Simulation summary

[HSE06] Si, Cu_i center: total magnetization for charge state q = +1 = 0 μ_B, total magnetization for charge state q = 0 = 1 μ_B
[r²SCAN] Ti7TaC8 (Fm-3m): Ti-projected mean phonon frequency = 301 cm^-1, Ta-projected mean phonon frequency = 167 cm^-1, C-projected mean phonon frequency = 596 cm^-1
[r²SCAN] Ba5Nb2O10 (Cmc21): convex hull distance ΔE_hull = 17 meV per atom, energy of cohesion = 6.12 eV/atom, D_calc = 5.88 g/cc
[r2SCAN+rVV10 with HSE06 band edges] Fm-3m RbCl(110) on R-3m RbHoSe2(10-14) (remark: 4f levels left out): valence band offset (RbCl relative to RbHoSe2) = -2.90 eV, conduction band offset (RbCl relative to RbHoSe2) = 0.830 eV
[r²SCAN] bridgmanite (MgSiO3) (Pnma): me* along a = 0.45 m_0, electron effective mass along b = 0.45 m_0, electron effective mass along the c axis = 0.47 m_0
[HSE06] Rb2CuAgH4 (Fddd): calculated minimum vertical gap between the valence and conduction bands = 2.55 eV, calculated energy gap including spin-orbit interaction = 2.55 eV
[r²SCAN] Cs2UO4 (001) surface (I4/mmm): VBM depth below vacuum = 3.34 eV
[HSE06] Cr4Se3S3 (R3): calculated minimum vertical gap between the valence and conduction bands = 1.25 eV
[r2SCAN+rVV10] non-crystalline Al28.2Ti7.5Mg3.5O60.8 (remark: a learned potential made the glass; this method failed its lab check; its conductivities tend to be low): thermal conductivity at room temperature from Allen-Feldman theory = 1.42 W m⁻¹ K⁻¹, thermal diffusivity D at room temperature = 0.562 mm²/s
[r2SCAN+rVV10] P63/mcm Sc5Ge3(0001) on R-3m Bi2Te3(0001) (remark: this method failed a lab check: work of separation): separation work = 1.84 J/m^2
[r²SCAN] Al2TiO5 (Cmc21): vibrational frequency with the highest IR intensity = 545 cm^-1, infrared intensity IIR of the strongest IR-active phonon = 2657 km/mol, IR intensity summed over all modes = 8865 km/mol, maximum polar-mode LO frequency ωLO = 943 cm^-1
[r²SCAN] CaRhSn (Pnma): N(EF) with SOC = 0.58 per eV per atom
[r2SCAN+rVV10 with HSE06 band edges] BaSnO3 (110) (Pm-3m)/Ca2Ta2O7 (110) (Fd-3m) interface: valence band offset (BaSnO3 relative to Ca2Ta2O7) = -1.56 eV, conduction band offset (BaSnO3 relative to Ca2Ta2O7) = -2.69 eV
[r²SCAN] Ba2CaRuO6 (Fm-3m): mean-field estimate of the ordering temperature = 151 K, Weiss temperature = 151 K, spin-wave bandwidth = 71 meV
[PBEsol] Ni2CuZn5 (I4/mmm): intrinsic resistivity at 300 K = 6.6 μΩ cm
[PBEsol] Al2Se3 (Imm2): atomic volume = 24.6 Å^3/atom [measured: Al2Se3 (Cc): volume 24.63 Å³/atom (diffraction)]
[r²SCAN] Zr6TiBi2 (P-62m): electron population outside the atomic regions per formula unit = 0.05
[r²SCAN] FePd2Au2 (I4/mmm): real permittivity ε′ at 633 nm = -11, ε2 at 633 nm = 16
[r²SCAN] Ba3B6O11(OH)2 (Pc) (remark: without LO-TO splitting): top zone-centre optical mode = 3431 cm^-1
[an estimate of Ce³⁺'s light (PBEsol ΔSCF and a learned potential's force constants, scaled to measurement)] Ca2Lu3GaSi2O12 (I41/acd): estimated Eem (Ce³⁺, 5d→4f) = 2.56 eV
[HSE06] Tl3UBr2Cl6 (C2/m): calculated energy band gap = 1.43 eV
[r2SCAN+rVV10] Ca6Sn2NS (Fm-3m): K0 = 51 GPa
[r²SCAN] Ti2ZnAl (P4/mmm): density of states N(E) averaged over approximately EF ± 0.4 eV = 0.879 states/eV per atom
[r2SCAN+D3(BJ)] As4Se3SCl4 (Cm): average distance between S and its 3 nearest neighbours = 2.443 Å, average distance between Se and its 3 nearest neighbours = 2.579 Å